First-principles data

Task: estimate the r²SCAN, quasi-harmonic to first order, at constant pressure, with the electrons' part, if any result for NiGeF<sub>6</sub> (R-3, no. 148).
Answer: r2SCAN isobaric heat capacity at 300 K 161.6 J/(mol K)

Task: estimate the r²SCAN+rVV10 result for amorphous Zr<sub>0.88</sub>Y<sub>0.12</sub>O<sub>1.34</sub>N<sub>0.4</sub> (remark: a learned potential made the glass).
Answer: phonon entropy at 300 K 2.30 k_B per atom and ZPVE 67.3 meV per atom

Task: estimate the r2SCAN meta-GGA result for Mg3AgSn2 (P4/mmm).
Answer: E_above_hull 108 meV per atom, cohesive energy (E<sub>coh</sub>) 2.52 eV/atom, density of states at the Fermi level 0.41 per eV per atom, bare electronic specific heat coefficient γ 5.76 mJ/(mol K²), ρ<sub>calc</sub> 5.33 g/cm^3 and formation energy with SOC -0.098 eV/atom

Q: What does r²SCAN+rVV10 give for La<sub>8</sub>GeAs<sub>3</sub>Se<sub>4</sub> (R-3m, no. 166)?
A: The E_above_hull is 1 meV per atom, the cohesive energy (E<sub>coh</sub>) is 5.63 eV/atom, the density of states at the Fermi level is 0.36 per eV per atom, the bare electronic specific heat coefficient γ is 13.4 mJ/(mol K²) and the ρ<sub>calc</sub> is 6.17 g/cm^3.

Task: estimate the r2SCAN meta-GGA result for Ba2RhTiO6 (Fm-3m).
Answer: E_above_hull 12 meV per atom, cohesive energy (E<sub>coh</sub>) 5.75 eV/atom, density of states at the Fermi level 0.35 per eV per atom, bare electronic specific heat coefficient γ 8.3 mJ/(mol K²) and ρ<sub>calc</sub> 6.79 g/cm^3

Q: What does r2SCAN meta-GGA give for Ir2ZnB (Cmcm)?
A: The E_above_hull is 5 meV per atom, the cohesive energy (E<sub>coh</sub>) is 5.78 eV/atom, the density of states at the Fermi level is 0.32 per eV per atom, the bare electronic specific heat coefficient γ is 3.00 mJ/(mol K²), the ρ<sub>calc</sub> is 15.72 g/cm^3 and the formation energy with SOC is -0.287 eV/atom.

Task: estimate the r2SCAN meta-GGA result for PrZn<sub>2</sub>Al<sub>2</sub> (I4/mmm, no. 139).
Answer: vibrational entropy at 50 K 14.0 J/(mol K), vibrational entropy at 100 K 51.0 J/(mol K), vibrational entropy at 200 K 115.0 J/(mol K), vibrational entropy at 298 K 160.0 J/(mol K), vibrational entropy at 600 K 244.0 J/(mol K) and vibrational entropy at 1000 K 307.0 J/(mol K)

Task: estimate the r2SCAN meta-GGA result for Al4SiO8 (C2/m).
Answer: vibrational entropy at 50 K 1 J/(mol K), vibrational entropy at 100 K 16 J/(mol K), vibrational entropy at 200 K 74 J/(mol K), vibrational entropy at 298 K 140 J/(mol K), vibrational entropy at 600 K 312 J/(mol K) and vibrational entropy at 1000 K 464 J/(mol K)

Task: estimate the r2SCAN meta-GGA result for TaNi<sub>3</sub>Al<sub>2</sub> (P4/mmm, no. 123).
Answer: E_above_hull 37 meV per atom, cohesive energy (E<sub>coh</sub>) 5.36 eV/atom, density of states at the Fermi level 0.64 per eV per atom, bare electronic specific heat coefficient γ 9.06 mJ/(mol K²), ρ<sub>calc</sub> 9.12 g/cm^3 and formation energy with SOC -0.513 eV/atom

Task: estimate the r2SCAN meta-GGA result for Ba<sub>2</sub>Ag<sub>2</sub>Al<sub>3</sub> (C2/m, no. 12).
Answer: E_above_hull 59 meV per atom, cohesive energy (E<sub>coh</sub>) 3.18 eV/atom, density of states at the Fermi level 0.53 per eV per atom, bare electronic specific heat coefficient γ 8.75 mJ/(mol K²) and ρ<sub>calc</sub> 4.69 g/cm^3

Q: What does r2SCAN meta-GGA give for CaRhSiN (P4/nmm, no. 129)?
A: The E_above_hull is 0.0 meV per atom, the cohesive energy (E<sub>coh</sub>) is 5.44 eV/atom, the density of states at the Fermi level is 0.12 per eV per atom, the bare electronic specific heat coefficient γ is 1.16 mJ/(mol K²) and the ρ<sub>calc</sub> is 4.92 g/cm^3.

Q: What does PBEsol+DMFT give for Ca<sub>2</sub>CoNi<sub>3</sub> (C2/m, no. 12)?
A: The γ is 22.122 mJ/(mol K²).

Task: estimate the PBEsol+DMFT result for V<sub>3</sub>Si (Fm-3m, no. 225).
Answer: γ 19.024 mJ/(mol K²)
Measurements on V3Si (A15, Pm-3n) find a Sommerfeld coefficient of 55.6 mJ/(mol K²).

Q: What does r2SCAN meta-GGA give for η-TiNi<sub>3</sub> (P6<sub>3</sub>/mmc, no. 194)?
A: The isochoric molar heat capacity at 50 K is 12.4 J/(mol K), the isochoric molar heat capacity at 100 K is 48.8 J/(mol K), the isochoric molar heat capacity at 200 K is 81.6 J/(mol K), the isochoric molar heat capacity at 298 K is 90.8 J/(mol K), the isochoric molar heat capacity at 600 K is 97.6 J/(mol K) and the isochoric molar heat capacity at 1000 K is 98.8 J/(mol K).
As measured, it has a heat capacity of 93.5 J/(mol K) (298 K).

Q: What does r2SCAN meta-GGA give for Pd<sub>3</sub>Zn (P6<sub>3</sub>/mmc, no. 194)?
A: The E_above_hull is 43 meV per atom, the cohesive energy (E<sub>coh</sub>) is 3.76 eV/atom, the density of states at the Fermi level is 1.15 per eV per atom, the bare electronic specific heat coefficient γ is 10.84 mJ/(mol K²) and the ρ<sub>calc</sub> is 10.97 g/cm^3.

Task: estimate the PET-OMAD-S (machine-learned potential) result for TaAl (P6<sub>3</sub>/mmc, no. 194).
Answer: entropy (298.15 K) 60.28 J/(mol K)

Task: estimate the DFT (PBEsol) result for LiAsF<sub>6</sub> (R-3, no. 148) (remark: doubtful).
Answer: direction-averaged CLTE at 300 K 60.12 ppm/°C, in-plane (⊥ c) coefficient of linear thermal expansion at 300 K 77.28 ppm/°C, α<sub>c</sub> at 300 K 25.82 ppm/°C, overall Grueneisen parameter (T = 300 K) 1.013, constant-pressure heat capacity at 300 K 166.40 J/(mol K) and entropy (298.15 K) 183.44 J/(mol K)
Measurements on it find a heat capacity of 162.5 J/(mol K) (298.15 K, adiabatic calorimetry) and a standard entropy of 173.4 J/(mol K) (298.15 K, adiabatic calorimetry).

Task: estimate the r²SCAN+rVV10, harmonic, at constant volume result for PS<sub>2</sub> (P-3m1, no. 164).
Answer: harmonic vibrational heat capacity at 298 K calculated with r2SCAN 66.0 J/(mol K)

Task: estimate the PBEsol+DMFT result for HfTi2Ga (P4/mmm).
Answer: γ 9.372 mJ/(mol K²)

Q: What does PBEsol+DMFT give for Ti<sub>6</sub>HfAl (P-6m2, no. 187)?
A: The γ is 21.216 mJ/(mol K²).

Task: estimate the r²SCAN, harmonic result for Ni3Sn-type LaAl3 (P63/mmc).
Answer: upper bound over lower bound of the lowest forbidden phonon frequency range (DFT-r2SCAN, 1 if there is none) 1.13, vibrational zero-point energy at the r²SCAN level 37.5 meV per atom and S<sub>vib</sub>(298 K, r2SCAN) 115.2 J/(mol K)

Q: What does r2SCAN meta-GGA give for SrRu<sub>3</sub>O<sub>9</sub> (P2<sub>1</sub>/m, no. 11)?
A: The E_above_hull is 53 meV per atom, the cohesive energy (E<sub>coh</sub>) is 4.94 eV/atom, the density of states at the Fermi level is 0.38 per eV per atom, the bare electronic specific heat coefficient γ is 11.7 mJ/(mol K²) and the ρ<sub>calc</sub> is 5.60 g/cm^3.

Task: estimate the PBEsol+DMFT result for Ti<sub>3</sub>VC<sub>2</sub>Sn<sub>2</sub> (P3m1, no. 156).
Answer: γ 14.288 mJ/(mol K²)

Task: estimate the PBEsol+DMFT result for Cr<sub>3</sub>Co (Pm-3n, no. 223) (+1.6% [001] uniaxial strain).
Answer: γ 27.168 mJ/(mol K²)